crystal, space group, system, theory, remark, result, expt.
Ba2NF, R-3m, external pressure of 6 GPa, PET-OMAD-S (machine-learned potential), -, volume 20 Å³/atom, -
RbNbTeO6, Imma, -, DFT (r2SCAN), -, "electrons per atom (filled shells, Te 5p) 1.2; band centre from the valence band top (filled shells, Te 5p) -5.53 eV; electrons per atom (filled shells, O 2p) 5.0; band centre from the valence band top (filled shells, O 2p) -2.17 eV", -
C3H6N4O, P21/c, -, r2SCAN+rVV10 shifted to the HSE06 gap, -, refractive index at 589 nm (along b) 1.58; refractive index at 589 nm (at 48° from c) 1.64; refractive index at 589 nm (at 17° from a) 1.70, -
Ba3Sn2P4, P21/c, -, "AMSET without the carriers' screening of phonons (r2SCAN's bands fitted to HSE06's, with spin-orbit coupling)", -, share of polar phonons in the pure crystal's scattering of holes at 600 K 96 %; ratio of the best axis's peak power factor with holes at 600 K by AMSET to the worst axis's at that doping 3.6; peak power factor with holes at 600 K by AMSET along the best axis 5.1 μW/(cm K²); conductivity with 10¹⁹ holes per cm³ at 600 K by AMSET 3 S/cm; mobility with 10¹⁹ holes per cm³ at 600 K by AMSET 2 cm²/(V s), -
C14H20Cl2N2Na2O7S2, C2, -, r2SCAN+rVV10, -, bulk over shear modulus 1.97; longitudinal sound speed 4.09 km/s; transverse sound speed 2.25 km/s; mean sound speed 2.51 km/s; Debye temperature 347 K; minimum lattice thermal conductivity 1.0 W/(m K), -
ZnTe, -, strained +4.5% in shear between [001] and [110], hybrid DFT (HSE06), -, calculated smallest direct gap 2.074 eV, unstrained ZnTe (F-43m): band gap 2.26 eV (bulk)
Ni2Pt3, R-3m, -, DFT (r2SCAN), -, bulk modulus 231 GPa, -
SrZnSbBr, R-3m, -, r2SCAN+rVV10, -, electron density of states mass 0.34 m_e; effective density of conduction states at 300 K 5e+18 per cm³; distance to the next conduction band 1.67 eV; hole mass 0.60 m_e; hole density of states mass 1.6 m_e; effective density of valence states at 300 K 5.2e+19 per cm³, -
MgZn2Se3, Cc, -, DFT (r2SCAN), -, lattice thermal conductivity along a at 300 K by the Boltzmann equation in r2SCAN 11.98 W/(m K); lattice thermal conductivity along b at 300 K by the Boltzmann equation in r2SCAN 10.70 W/(m K); lattice thermal conductivity along c at 300 K by the Boltzmann equation in r2SCAN 11.92 W/(m K); free path beyond which half of the heat is carried at 300 K by the Boltzmann equation in r2SCAN 155.6 nm; mean lattice thermal conductivity with one isotope of each element at 300 K by the Boltzmann equation in r2SCAN 11.88 W/(m K); share of the heat-carrying phonons' scattering that is by four-phonon collisions at 300 K by the Boltzmann equation in r2SCAN 14.0 %, "MgZn2Se3 (alloy, P63mc): thermal conductivity 2.287 W/(m K) (295 K, photopyroelectric calorimetry)"
AgAl3As2Te2, P-4m2, "point defect C_{As}, at the defect's most favorable μ limit", r2SCAN+rVV10 with HSE06 band edges, further charges may be stable, formation energy with Fermi level at valence band top (charge -1) 1.67 eV, -
Bi6Ti3TeO18, P1, "point defect Sn_{Bi}, on the 1a site, fractional coordinates 0, 0, 0", r2SCAN with HSE06 band edges, -, zero phonon line (hole capture at charge -1) 1.92 eV; relaxation energy (hole capture at charge -1) 0.95 eV; mean phonon energy (hole capture at charge -1) 43 meV; lower bound on the Huang Rhys factor (hole capture at charge -1) 22.4; classical barrier to nonradiative capture (hole capture at charge -1) 0.24 eV; emission peak if radiative (hole capture at charge -1) 0.97 eV, -
MgGa2SnAs4, I-42m, -, r2SCAN + SOC, "The undoped crystal's own electrons and holes change the coefficient by 10 μV/K or more up to 10¹⁸ per cm³ at 900 K, and the second set's often at heavier doping and lower temperature too. Those values hang on the gap, and on giving electrons and holes the same relaxation time. r2SCAN usually makes a gap too narrow. HSE06 gives these bands a gap of 1.10 eV", "undoped conductivity over relaxation time (a, 600 K) 0.0022 ×10¹⁸ per Ω m s; undoped conductivity over relaxation time (a, 900 K) 0.048 ×10¹⁸ per Ω m s; undoped conductivity over relaxation time (c, 600 K) 0.0022 ×10¹⁸ per Ω m s; undoped conductivity over relaxation time (c, 900 K) 0.045 ×10¹⁸ per Ω m s", -